Simulation summary

With r2SCAN+rVV10, we obtain for vanadium antimonide (space group No. 129) a formation energy of 0.20 eV per atom.

Calculations on GaGeSb (space group P-3m1) with r2SCAN+rVV10 yield a formation energy of -0.05 eV per atom.

With vdW-DF2, we obtain for skutterudite iridium triarsenide a formation energy of -0.27 eV per atom.

With SCAN+rVV10, we obtain for Ti2Al (space group No. 194) a formation energy of -0.34 eV per atom.

Calculations on BeHgZnTe3 (space group Imm2) with PET-OMat-S (machine-learned potential) yield a formation energy of -0.30 eV per atom.

Calculations on CaRu2 (space group P63/mmc) with r2SCAN meta-GGA yield a formation energy of 0.07 eV per atom.

Calculations on ScCu2As2 (space group No. 164) with r2SCAN meta-GGA yield a formation energy of -0.63 eV per atom.

Calculations on Cs2Cd3Te4 (space group Ibam) with r2SCAN meta-GGA yield a formation energy of -0.89 eV per atom.

With PBEsol+D3(BJ), we obtain for Ba2ZnSeO6 (space group No. 225) a formation energy of -1.92 eV per atom.

Calculations on Ga2GeAt6 (space group No. 146) with r2SCAN+rVV10 yield a formation energy of -0.28 eV per atom.

With r2SCAN+U, we obtain for Ac2NiNpO8 (space group No. 2) a formation energy of -2.70 eV per atom.

Calculations on Ta4MoPd (space group P4/mmm) with HSE06 hybrid DFT (remark: doubtful: it includes the strain energy of another functional's geometry) yield a formation energy of -0.18 eV per atom.

With r2SCAN meta-GGA, we obtain for Ba8RhPd2Ag (space group P2/m) a formation energy of -0.33 eV per atom.

With r2SCAN+U, we obtain for a random solid solution of Ni2Si0.25Ge0.75O4 (space group No. 227) a formation energy of -1.70 eV per atom.

Calculations on WRh (space group No. 129) with r2SCAN meta-GGA yield a formation energy of -0.03 eV per atom.

Calculations on OsIr4Ga6Ge2 (space group No. 98) with r2SCAN meta-GGA yield a formation energy of -0.36 eV per atom.

With HSE06 hybrid DFT, we obtain for roquesite (copper indium sulfide) a formation energy of -0.64 eV per atom. In experiments on it, the formation enthalpy is -221.7 kJ/mol.

Calculations on Mo2Cr3Fe (space group No. 166) with GGA-PBEsol yield a formation energy of 0.04 eV per atom.

With r2SCAN meta-GGA, we obtain for TiSnS2 (space group R-3m) a formation energy of -1.11 eV per atom.

With HSEsol, we obtain for boron carbide (space group No. 8) a formation energy of -0.12 eV per atom. As measured, B4C (R-3m) has a formation enthalpy of -71.1 kJ/mol (298.15 K).

With r2SCAN+U, we obtain for Cs3VMo2(SO4)6 (space group C2/m) a formation energy of -1.91 eV per atom.

With optB88-vdW, we obtain for W2IrRh3Al2 (space group No. 65) (remark: doubtful: it includes the strain energy of another functional's geometry) a formation energy of -0.60 eV per atom.

With r2SCAN meta-GGA, we obtain for Ce2Co3Si5 (space group No. 72) a formation energy of -0.70 eV per atom.

Calculations on Pb2SnS3 (space group No. 71) with SG4 yield a formation energy of -0.47 eV per atom.